Computed values

| crystal | space group | case | functional | remark | result | measured |
|---|---|---|---|---|---|---|
| ordered Sn0.5Ge0.25Si0.25 | P-4m2 | -1.5% biaxial strain in the (001) plane | revTPSS | doubtful: the gap is so narrow that the bands may be crossed or inverted | theoretical Eg (direct) 0.090 eV | - |
| C2H6N4Se2 | P21/c | at 1.5 GPa | DD-RSH-CAM | - | theoretical Eg (direct) 2.887 eV | - |
| lithium carbodiimide | I4/mmm | +1% biaxial strain in the (001) plane, other dimensions held | PBEsol | - | theoretical Eg (direct) 3.625 eV | - |
| NaK2F3 | I4/mmm | - | SCAN | - | theoretical Eg (direct) 6.579 eV | - |
| C2Cl4N3P | Cmcm | at 4 GPa | DD-PBE0 | - | theoretical Eg (direct) 5.701 eV | - |
| AgCuAl2O4 | P-6m2 | - | r²SCAN0 | - | theoretical Eg (direct) 4.375 eV | - |
| SrPbSe2 | C2/m | on the lattice of SrSnSe2 | r²SCAN-L | - | theoretical Eg (direct) 1.176 eV | - |
| fluorine | Fmmm | - | PBE0 | - | theoretical Eg (direct) 6.598 eV | - |
| ScInN2 | R3m | -1.5% biaxial strain in the (0001) plane, other dimensions held | DD-RSH-CAM | - | theoretical Eg (direct) 2.523 eV | - |
| spinel silicon nitride | - | +3% biaxial strain in the (111) plane, other dimensions held | HSE06 | - | theoretical Eg (direct) 4.101 eV; optical transition energy (median) 11.52 eV; E(ε) − E(0) 38.22 meV/atom; average in-plane stress (tensile positive) 23.64 GPa | unstrained Si3N4 (cubic spinel, Fd-3m): band gap 4.8 eV (powder, soft X-ray absorption and emission spectroscopy) |
| boron monoselenide | P-3m1 | on the lattice of BS | HSE06+D3(BJ) | - | theoretical Eg (direct) 4.317 eV | - |
| Ba2PN3(001) | P-1 | 18.8 Å film | HSE06 | - | theoretical Eg (direct) 2.824 eV | - |
| 3C-aluminum nitride | - | -3% uniaxial strain along [110], other dimensions held | GW (G0W0@HSE06) | - | theoretical Eg (direct) 6.579 eV | AlN (F-43m): smallest direct gap 5.93 eV (film, spectroscopic ellipsometry) |
| GaAl4PAs4 | Cm | (010) surface, 6.0 Å film | HISS | - | theoretical Eg (direct) 1.437 eV | - |
| hexagonal barium bromide | - | -1.5% uniaxial strain along [1-100] | QSGW | - | theoretical Eg (direct) 6.648 eV | - |
| Al3BAs4 | R3m | - | HSE06 | - | theoretical Eg (direct) 1.138 eV; reciprocal of the direction-averaged inverse hole effective mass 0.238 m0 | - |
| Cu4Hg2SiGeS8 | Pm | -1% uniaxial strain along [100] | MS-B86bl | - | theoretical Eg (direct) 0.490 eV | - |
| Mg4CdSnS6 | P2/m | - | HSE12s | - | theoretical Eg (direct) 2.746 eV | - |
| Na2ZnSnCl6 | R3 | - | GW (G0W0@HSE06) | - | theoretical Eg (direct) 5.375 eV | - |
| ZnAl2GeN4 | I-42m | - | HSE06 | - | theoretical Eg (direct) 4.244 eV | - |
| KNa2Au3SbP | R3m | +1.6% biaxial strain in the (0001) plane | r²SCAN | - | theoretical Eg (direct) 0.803 eV | - |
| Pb5H10N2Te2 | C2/c | at 6 GPa | HSE06 | - | theoretical Eg (direct) 1.778 eV | - |
| cubic potassium hexabromotellurate | Fm-3m | -3% uniaxial strain along [001], other dimensions held | evGW@r²SCAN | - | theoretical Eg (direct) 4.018 eV | - |
| Sc5GaN6 | C2/m | - | LDA | - | theoretical Eg (direct) 1.278 eV | - |